Laboratory data

## HoIr (Pm-3m, Z = 1, diffraction)
Measured results
volume of the conventional unit cell: 38.72 Å³, or 19.36 Å³ per atom

## U2SN2O10 (Cmce, 120 atoms per cell, diffraction)
Measured results
volume of the conventional unit cell: 2149 Å³, or 17.91 Å³ per atom

## Dy3InN (cubic, Pm-3m, Z = 1)
Measured results
volume of the conventional unit cell: 109.6 Å³, or 21.92 Å³ per atom

## KSi (P-43n, 64 atoms per cell, 293 K, diffraction)
Measured results
volume of the conventional unit cell: 2010 Å³, or 31.40 Å³ per atom

## NdGa3B4O12 (R32, hexagonal axes, Z = 3, diffraction)
Measured results
volume of the conventional unit cell: 586.3 Å³, or 9.77 Å³ per atom

## Y2O3 (bixbyite, Ia-3, Z = 16)
Measured results
volume of the conventional unit cell: 1192 Å³, or 14.90 Å³ per atom

## Pd2ZrAl (L2_1 Heusler, Fm-3m, Z = 4, polycrystal, powder XRD)
Measured results
volume of the conventional unit cell: 262.9 Å³, or 16.43 Å³ per atom

## Ge3Ni3Sm (I4/mmm, 28 atoms per cell)
Measured results
volume of the conventional unit cell: 415.6 Å³, or 14.84 Å³ per atom

## UAl2 (face-centered cubic, Fd-3m, 24 atoms per cell, X-ray diffraction)
Measured results
volume of the conventional unit cell: 473.6 Å³, or 19.73 Å³ per atom

## ReSi (P213, Z = 4, powder)
Measured results
volume of the conventional unit cell: 108.9 Å³, or 13.61 Å³ per atom

## YCo3B2 (P6/mmm, 6 atoms per cell, diffraction)
Measured results
volume of the conventional unit cell: 66.65 Å³, or 11.11 Å³ per atom